Calculated properties

## Ca4Mn3RuSi4 in P-4m2
r2SCAN meta-GGA results
3d-projected local density of states at the Fermi level per eV per calcium atom: 0.21
3d-projected local density of states at the Fermi level per eV per manganese atom: 0.22
4d-projected local density of states at the Fermi level per eV per ruthenium atom: 0.62
3p-projected local density of states at the Fermi level per eV per silicon atom: 0.17

## Cu2ZrTe2Se in C2/m
HSE06 + SOC results
undoped conductivity σ divided by scattering time τ at 300 K: 1.7e-05 ×10¹⁸ per Ω m s
undoped conductivity σ divided by scattering time τ at 600 K: 0.015 ×10¹⁸ per Ω m s
undoped conductivity σ divided by scattering time τ at 900 K: 0.18 ×10¹⁸ per Ω m s

## HgCN2 in P21/c, uniaxial [001] strain of +2.4%
HSE06+BSE results
binding energy E_b of the lowest-energy direct exciton: 0.557 eV
n at 589 nm including e–h interaction: 2.269

## ScMg2In in Amm2
r2SCAN meta-GGA results
3d-projected local density of states at the Fermi level per eV per scandium atom: 0.92
5s-projected local density of states at the Fermi level per eV per indium atom: 0.018
5p-projected local density of states at the Fermi level per eV per indium atom: 0.26

## Ca3PtAl3Si2 in P-62m
r2SCAN meta-GGA results
formation energy from the elements: -0.72 eV/atom

## Ge3Sb2Se2Te4 in Cm, neutral tellurium-on-germanium antisite defect (Te_Ge) (site 2 of 3), supercell size: 33 atoms
N12-SX results
calculated gap between the highest occupied and lowest unoccupied levels: 0.000 eV

## Na2In2GeSe6 in Cc, neutral vacant selenium site (Vac_Se) (site 2 of 6), supercell size: 44 atoms
r2SCAN meta-GGA results
average outward relaxation of the first-neighbor shell around the defect: -0.405 Å
largest displacement of a host atom: 1.600 Å

## tetragonal CsPb2Cl5 in I4/mcm, (105) surface
r2SCAN+rVV10 results
surface energy σ: 0.31 J/m²

## geikielite (MgTiO3) in R-3
r2SCAN meta-GGA results
thermal expansion coefficient along the a axis at 300 K: 6.9 ppm/°C
axial thermal expansivity (1/b)(db/dT) at 300 K: 6.9 ppm/°C
lattice thermal expansion coefficient (1/c)(dc/dT) at 300 K: 10.7 ppm/°C
observed: linear thermal expansion coefficient 7.9 10⁻⁶/K (powder, in the basal plane, 298 to 473 K, high-temperature XRD), linear thermal expansion coefficient 12 10⁻⁶/K (geikielite, along c, 298 K, 25 C value of fit over 23-1212 C, neutron diffraction)

## ceria (CeO2)
HSE06+BSE results
remark: doubtful
binding energy E_b of the lowest-energy direct exciton: 0.425 eV
excitation energy of the lowest-lying bright excitonic state: 3.247 eV
n at 589 nm including e–h interaction: 2.723
observed: refractive index 2.42 (at 589 nm)

## RbTl2F3 in Pmc21
r2SCAN+rVV10 results
E_exf: 21.7 meV/Å^2
exfoliation energy E_exf: 44 meV/atom
ionisation energy of the monolayer: 5.75 eV

## Cd2SnGeP4 in I-4
r2SCAN + SOC results
remark: The undoped crystal's own electrons and holes change the coefficient by 10 μV/K or more up to 10¹⁸ per cm³ at 900 K, and the second set's often at heavier doping and lower temperature too. Those values hang on the gap, and on giving electrons and holes the same relaxation time. r2SCAN usually makes a gap too narrow. HSE06 gives these bands a gap of 1.44 eV
Seebeck coefficient α at 600 K without doping: -546 μV/K
Seebeck coefficient α at 900 K without doping: -344 μV/K

## pyrochlore-type Sc2Si2O7, pressurized to 2 GPa
HSE06+BSE results
binding energy E_b of the lowest-energy direct exciton: 0.797 eV
excitation energy of the lowest-lying bright excitonic state: 5.132 eV
n at 589 nm including e–h interaction: 2.064
observed: Sc2Si2O7 (thortveitite, C2/m) at ambient pressure: refractive index 1.793 (single crystal, at 589 nm, middle principal value)

## Li2LaTbO2Se2 in P4mm
r2SCAN meta-GGA results
remark: 4f levels left out
energy above hull (E_hull): 21 meV/atom
calculated density: 5.78 g cm⁻³

## SmCoSi2 in Cmcm
r2SCAN meta-GGA results
Re(ε) at 633 nm: 2.7
imaginary relative permittivity (2nk) at 633 nm: 11

## BaHgO2 in P63/mmc
DFT (PBEsol) results
lowest Γ-point phonon frequency excluding acoustic modes (imaginary reported as negative): 13.80 cm^-1
average lattice thermal conductivity at 300 K: 6.589 W/(m·K)
phonon thermal conductivity perpendicular to the c-axis at 300 K: 5.310 W/(m·K)
c-axis lattice thermal conductivity at 300 K: 9.148 W/(m·K)
direction-averaged lattice contribution to the thermal conductivity at 300 K with every element isotopically pure: 6.624 W/(m·K)